When Ti3Sn (space group Pm-3m) is calculated with PBEsol, the volume is 17.4 Å3/atom. When LaPuS3 (space group Pnma) is calculated with r2SCAN, the volume is 24.1 Å3/atom. When MnFe3Ni12 (space group P4/mmm) (-0.5% [110] uniaxial strain) is calculated with CHGNet 0.3.0 (machine-learned potential), the volume is 11.0 Å3/atom. When K2LiCdBr5 (space group Cmc21) is calculated with r2SCAN+rVV10, the volume is 29.1 Å3/atom. We ran r2SCAN on La2Pd6Ga (space group R-3m) and found that its volume is 19.1 Å3/atom. We ran r2SCAN on LiDyGe (space group P-62m) and found that its volume is 20.2 Å3/atom. We ran SG4 on Ca3Au2AgAl3 (space group P-62m) and found that its volume is 21.1 Å3/atom. We ran r2SCAN+U on CsNiO2 (space group P622) and found that its volume is 19.8 Å3/atom. When Hg3Bi3Te5Se (space group Cm) is calculated with PBEsol (remark: doubtful: the cells may differ in a second way, such as a distortion that only some of them made, so their differences needn't come from the stated change), the volume is 29.6 Å3/atom. When Al2TiS4 (space group I-42d) is calculated with r2SCAN+rVV10, the volume is 18.0 Å3/atom. When Ca5Cu4AuN5 (space group P4_2/m) is calculated with r2SCAN, the volume is 15.6 Å3/atom. We ran PBEsol on cubic cadmium peroxide and found that its volume is 12.4 Å3/atom. We ran MACE-MPA-0 (machine-learned potential) on Ag2HgGeSe4 (space group Pmn2_1) and found that its volume is 27.6 Å3/atom. When CaPb2O2Cl2 (space group C2/m) is calculated with rVV10, the volume is 22.9 Å3/atom. When TiIrGa (space group P-62m) is calculated with r2SCAN, the volume is 15.0 Å3/atom. We ran HSE06 on GaO (space group P63/mmc) (no spin) and found that its volume is 13.8 Å3/atom. When Tl3In2Cl2Br3 (space group Cm) is calculated with PBEsol, the volume is 33.4 Å3/atom. We ran r2SCAN+D3(BJ)-ATM on Mo2SiP (space group P4mm) and found that its volume is 13.7 Å3/atom. When Cs2PuV3F12 (space group C2/m) is calculated with r2SCAN+U, the volume is 16.8 Å3/atom. When zirconium germanate (space group Cmmm) is calculated with HSE06, the volume is 11.1 Å3/atom. Measurements on ZrGeO4 (I41/a) find a volume of 10.41 Å³/atom (diffraction). We ran r2SCAN on ThCo2CAs (space group Cmcm) and found that its volume is 14.6 Å3/atom. We ran r2SCAN on Tb4SiSe3 (space group I4/mmm) and found that its volume is 24.4 Å3/atom. We ran r2SCAN on Ni14CuGe (space group Amm2) and found that its volume is 10.7 Å3/atom. When potassium ozonide (space group I4/mcm) is calculated with r2SCAN, the volume is 16.4 Å3/atom. In the lab, it shows a volume of 16.35 Å³/atom (diffraction).